formula; space group; case; theory; remark; result; measured
Pd3PtAl3Si; R3; -; r²SCAN; -; C15 -8.4 GPa; -
ordered Cd₀.₅Zn₀.₅Se; P3m1, no. 156; -; HSE06+SOC; -; "intrinsic a-axis conductivity per unit relaxation time (σ_a/τ) at T = 900 K 0.00016 ×10¹⁸ per Ω m s; c-axis electrical conductivity per relaxation time σ/τ of the undoped material at 900 K 0.00016 ×10¹⁸ per Ω m s"; -
Cu2MnPaO6; P1; -; r2SCAN+U; -; effective mass of electrons 10.00 m_0; -
TiGe₂ (111)/BaO (100) interface; -; -; r2SCAN+rVV10; this method failed a lab check: work of separation; work of separation per unit area 0.881 J/m^2; -
Mn3WO6; R3; -; HSE06; -; max abs(m) in Mn atomic spheres 4.21 Bohr magnetons; ordered moment = 4.2 μB (Ni3TeO6-type, for Mn, 5 K, neutron powder diffraction)
CmBr₄; P1̄, no. 2; -; HSE06; -; "theoretical minimum direct band gap 3.18 eV; theoretical band gap including spin-orbit coupling 3.07 eV"; -
Y2Cu2Sn; Cmmm; 119Sn Mössbauer spectrum; r²SCAN; -; "isomer shift at Sn nuclei (CaSnO₃ or SnO₂ standard) 1.81 mm/s; quadrupole splitting ΔE_Q of Sn -1.29 mm/s; V_zz(Sn) 15.3 ×10²¹ V/m²; η of the EFG at Sn 0.33"; -
an amorphous solid of 38.7% Si3N4, 61.3% AlN by moles; -; -; r2SCAN+rVV10; "a learned potential made the glass; this method failed its lab check; its conductivities tend to be low"; k_AF (T = 600 K) 1.84 W/m·K; -
C₈H₁₆N₄O₂; P2₁/c, no. 14; -; r2SCAN+rVV10 shifted to the HSE06 gap; -; "long-wavelength refractive index 1.65; ε_∞ 2.74; refractive index at a wavelength of 589 nm 1.67; optical birefringence (λ → ∞) 0.009; birefringence Δn at 589 nm 0.006; Abbe number 63"; -
Ag2 Cu1 O4 P1; P1, no. 1; -; r²SCAN; -; lowest antisite pair formation energy 0.60 eV; -
Cu2GaAlSe2S2; C2; electrons; r2SCAN+SOC; -; "maximum power factor divided by relaxation time at 300 K with a Seebeck coefficient magnitude of at least 100 μV/K 1.7 ×10¹⁰ W/(m K² s); maximum power factor divided by relaxation time at 600 K with a Seebeck coefficient magnitude of at least 100 μV/K 4.6 ×10¹⁰ W/(m K² s); maximum power factor divided by relaxation time at 900 K with a Seebeck coefficient magnitude of at least 100 μV/K 15 ×10¹⁰ W/(m K² s)"; -
LaSe2; P4/nmm; -; r2SCAN+rVV10; -; "Drude plasma energy ħΩ_p 4.99 eV; Fermi-surface rms average of v_F 12.6 ×10⁵ m/s; ρ·λ 25.0 ×10⁻¹⁶ Ω m²; lowest Drude plasma frequency 0.17 eV; ħω_p (max) 6.10 eV; resistivity × MFP along the best axis 16.7 ×10⁻¹⁶ Ω m²"; -
Cu1 Na1 O2; C2/m, no. 12; -; r²SCAN; -; "Fröhlich α (electrons) 1.48; electron-polaron binding energy E_b 81 meV; effective mass of the electron polaron 1.2 m_0; Fröhlich polaron coupling constant for holes 2.45; E_b (hole polaron) 138 meV; m* (hole polaron) 5.5 m_0"; -
RbHgSbSe3; P21/c; (010) surface, ending in half a plane of Sb over 2 Se; r2SCAN+rVV10; -; isotropic part of the surface stress tensor (positive for tension) -0.2 N/m; -
rhombohedral GeSe; -; -; PET-OMAD-S (machine-learned potential); -; "elastic tensor component C44 39.28 GPa; maximum zone-centre phonon frequency ω_max of the modelled cell 142.9 cm-1; isotropic Poisson ratio (VRH) 0.237; v_L (polycrystal) 3.609 km s⁻¹; speed of sound (shear waves, polycrystal) 2.119 km s⁻¹; θ_D^el 249.5 K"; -
La1 Mg1 Si2; I4₁/amd, no. 141; zirconium atom occupying a lanthanum lattice site (Zr_La), 1 in 8; HSE06; -; electronic density of states near the Fermi level (within about 0.4 eV) 0.223 states/eV per atom; -